Calculations on mixed-valence perovskite AuCsI3 with PBEsol yield a direction-averaged hole mass m_h (harmonic mean) of 0.149 m_0, an isotropic shear modulus μ (Hill approximation) of 6.00 GPa, a Hill Young's modulus E_H of 15.88 GPa, an elastic modulus C11 of 28.45 GPa and an elastic modulus C12 of 18.51 GPa.
With PBE, we obtain for GaP ((001) plane strained biaxially by -2.25%) a direction-averaged hole mass m_h (harmonic mean) of 0.198 m_0, an E(ε) − E(0) of 9.253 meV per atom and a mean in-plane stress σ_∥ (positive = tensile) of -3.234 GPa. When unstrained GaP (F-43m) is measured, the hole mass is 0.6 m_e (single value).
Calculations on BeZnS2 (space group P-4m2) (-1.2% uniaxial strain along [100]) with LDA yield a direction-averaged hole mass m_h (harmonic mean) of 0.424 m_0, an E(ε) − E(0) of 1.021 meV per atom and a σ_uniaxial (tensile > 0) of -1.604 GPa.
With SCAN, we obtain for defect chalcopyrite Ga2CdS4 (space group I-4) a direction-averaged hole mass m_h (harmonic mean) of 0.515 m_0. Experiment gives it a hole mass of 0.59 m_e (single crystal, 10 K, analysis of measured exciton spectra).
With PBE, we obtain for LaY5O9 (space group Cm) (+0.8% biaxial strain in the (001) plane) (remark: doubtful) a direction-averaged hole mass m_h (harmonic mean) of 4.405 m_0.
Calculations on ZnSe (ε_biax = +2.25% in the (001) plane, all other strains zero) with PBE yield a direction-averaged hole mass m_h (harmonic mean) of 0.218 m_0, an E(ε) − E(0) of 8.935 meV per atom and a mean in-plane stress σ_∥ (positive = tensile) of 2.547 GPa. Experiment gives unstrained ZnSe (zincblende, F-43m) a hole mass of 0.6 m_e (300 K).
With LDA, we obtain for Cs2GeH6 (space group Fm-3m) a direction-averaged hole mass m_h (harmonic mean) of 1.233 m_0, an isotropic shear modulus μ (Hill approximation) of 10.56 GPa, a Hill Young's modulus E_H of 28.11 GPa, an elastic modulus C11 of 46.04 GPa and an elastic modulus C12 of 18.58 GPa.
Calculations on PbNa2O2 (space group C2/c) with PBE (remark: doubtful) yield a direction-averaged hole mass m_h (harmonic mean) of 7.741 m_0.